Computed values

a Pourbaix diagram (r²SCAN, with tabulated energies of ions and oxides) run on monoclinic CoAsTe in P2₁/c, pH: 7 finished: Pourbaix decomposition energy at pH 7 and 1.23 V = 3.62 eV/atom, dissolved plus gaseous atom fraction on an O- and H-free basis (pH = 7, E = 1.23 V) = 67 %, V(O-containing solid products)/V(parent) at pH 7, E = 1.23 V = 0.5
a Pourbaix diagram (r²SCAN, with tabulated energies of ions and oxides) run on trigonal Ba₆PdPt in P312, pH: 7 finished: Pourbaix decomposition energy at pH 7 and 1.23 V = 5.61 eV/atom, dissolved plus gaseous atom fraction on an O- and H-free basis (pH = 7, E = 1.23 V) = 75 %, V(O-containing solid products)/V(parent) at pH 7, E = 1.23 V = 0.1
a Pourbaix diagram (r²SCAN, with tabulated energies of ions and oxides) run on ScGeSbO6 in P312, pH: 7 finished: Pourbaix decomposition energy at pH 7 and 1.23 V = 0.03 eV/atom, dissolved plus gaseous atom fraction on an O- and H-free basis (pH = 7, E = 1.23 V) = 33 %, V(O-containing solid products)/V(parent) at pH 7, E = 1.23 V = 0.7
a Pourbaix diagram (r²SCAN+U, with tabulated energies of ions and oxides) run on cubic Ba₂ScUO₆ in Fm3̄m, pH: 7 finished: Pourbaix decomposition energy at pH 7 and 1.23 V = 0.27 eV/atom, dissolved plus gaseous atom fraction on an O- and H-free basis (pH = 7, E = 1.23 V) = 50 %